As measured, Zr (phase not stated) has a band gap of 0 eV (a metal, no gap). Within LAK, face-centered cubic zirconium is found to have a calculated band gap of 0.00 eV.

GdY2H5 [I-4m2] was studied in DFT-r2SCAN, where its density equals 5.26 g/cm³, its energy above competing phases equals 36 meV/atom, its cohesive energy equals 3.69 eV/atom and its states at Fermi level equals 0.28 per eV per atom.

Within PET-OMAD-S (machine-learned potential), orthorhombic Al8 Cu3 Pt1 [C222] is found to have a lowest optical phonon at the zone centre (negative if imaginary) of 59.74 cm⁻¹.

tetragonal La2 Sb1 [I4/mmm] was studied in DFT-PBE, where its magnetic moment equals 0.00 μB/atom.

CuSO4 [Cmcm] was studied in r2SCAN+rVV10, where its calculated least direct gap equals 0.79 eV.

Experiment gives unstrained PbSe (Fm-3m) a volume of 28.45 Å³/atom (120 K, diffraction). rock-salt lead selenide (ε_biax = -0.5% in the (111) plane) was studied in PET-MAD-S 1.6 (machine-learned potential), where its volume equals 29.5 Å³/atom.

HfZrO2Se2 [R3m] was studied in DFT-r2SCAN, where its calculated Kane energy of the transition across the least direct gap equals 0.06 eV.

Within DFT (LDA), cubic Ga1 Li2 Rh1 [F4̄3m] (same cell size and shape as Li₂AuGa) is found to have a density of states within about 0.2 eV of the Fermi level of 0.354 states/eV per atom and a mean Fermi velocity of 7.315 10⁵ m/s.

rhombohedral Na2 O6 Sn1 Te1 [R3̄] was studied in a calculation of effective masses (r2SCAN on HSE06's structure, without spin-orbit coupling), where its hole mass in the lightest direction equals 1.88 mₑ, its hole mass in the heaviest direction equals 4.41 mₑ, its holes' distance to the next band at their edge equals 0.00 eV, its electrons' least distance to the next band, among the states near their edge equals 5.00 eV and its holes' least distance to the next band, among the states near their edge equals 0.00 eV.

Li2ZnTiO4 [I-4] was studied in DFT-r2SCAN, where its hydrostatic piezoelectric coefficient equals 0.0 pC/N, its largest piezoelectric shear coefficient equals 7.6 pC/N and its largest coupling of a shear thickness vibration equals 3.5 %.

Within DFT-PBEsol, tetragonal Ga2 Os1 Sn1 [P4₂/mnm] is found to have a spin polarisation of the current, negative for the minority spin of 0.0 %.

Within DFT-PBEsol, trigonal Ag1 Cu2 Rh1 [P3m1] is found to have a bulk modulus of 176 GPa.